Simulation summary

Compound & Symmetry & System & Method & Remark & Result & lab value \\
\hline
orthorhombic nickel palladium phosphide Ni2PdP & Cmcm, No. 63 & - & r2SCAN meta-GGA & - & states at the Fermi level per eV per atom of its element (Ni 3d) 0.46; states at the Fermi level per eV per atom of its element (Pd 4d) 0.21; states at the Fermi level per eV per atom of its element (P 3p) 0.26 & - \\
triclinic ReSi2O3(PO4)3 & P-1, No. 2 & - & r2SCAN meta-GGA & - & energy above hull 0.0 meV/atom; cohesive energy 5.68 eV/atom; density 3.40 g/cm³; formation energy with spin-orbit coupling -2.361 eV/atom & - \\
hexagonal Ta4GaC2S & P-6m2, No. 187 & - & r2SCAN meta-GGA & - & computed band gap with spin-orbit coupling 0.00 eV & - \\
Y6MgSi2S14 & P3 & - & r2SCAN meta-GGA & - & bulk over shear modulus 1.96; longitudinal sound speed 5.74 km/s; transverse sound speed 3.17 km/s; mean sound speed 3.53 km/s; Debye temperature 382 K; minimum lattice thermal conductivity 0.89 W/(m K) & - \\
LaBiSb & Cmce & 121Sb Mössbauer spectrum & r2SCAN+rVV10 & - & isomer shift against InSb (Sb) 0.17 mm/s; quadrupole coupling (Sb) -16.81 mm/s; field gradient Vzz (Sb) 38.3 ×10²¹ V/m²; field gradient's asymmetry (Sb) 0.02 & - \\
fluorite-type SrCl2 & Fm-3m & - & r2SCAN+rVV10 & - & bulk over shear modulus 2.53; longitudinal sound speed 4.40 km/s; transverse sound speed 2.24 km/s; mean sound speed 2.51 km/s; Debye temperature 246 K; minimum lattice thermal conductivity 0.54 W/(m K) & longitudinal speed of sound = 4.152 km/s (fluorite, single crystal, 300 K, isotropic Hill average from single-crystal elastic constants, ultrasonic pulse), transverse speed of sound = 2.178 km/s (fluorite, 300 K, Hill average from single-crystal constants, resonance), mean speed of sound = 2.52 km/s (195 K, Debye average of orientation-averaged ultrasonic speeds), Debye temperature = 238.4 K (fluorite, 300 K, from elastic constants, Hill average from single-crystal constants) \\
trigonal Sn2GeS2Se4 & P3m1, No. 156 & - & r2SCAN+D3(BJ) & doubtful: the gap is so narrow that the bands may be inverted & hole mass (harmonic mean over directions) 0.582 m_e & - \\
orthorhombic Mn5SiC & Cmcm, No. 63 & - & r2SCAN+DMFT at 600 K with a fixed double counting & - & magnetic ions' share of the states at the poorer edge of the gap by DMFT, taken as 0 if there is no gap or a wide band sets it 0.00 %; mean lasting moment of the Mn atoms by DMFT 1.49 μB & - \\
triclinic rubidium iron hafnium sulfide RbFeHfS3 & P-1, No. 2 & - & r2SCAN meta-GGA & - & energy above hull 6 meV/atom; cohesive energy 4.87 eV/atom; density 4.92 g/cm³; formation energy with spin-orbit coupling -1.425 eV/atom & - \\
TeO3 (01-12) on cubic HfO2 (110), fit 2 & - & - & r2SCAN+rVV10 with HSE06 band edges & - & valence offset (film less substrate) -2.03 eV; conduction offset (film less substrate) -4.32 eV & - \\
PbTe0.743S0.257 & Fm-3m & random alloy & r2SCAN+rVV10 & - & volume 32 Å³/atom & - \\
orthorhombic tantalum tungsten boride TaW3B4 & Pmm2, No. 25 & - & HSE06 hybrid DFT & - & computed band gap 0.0 eV & - \\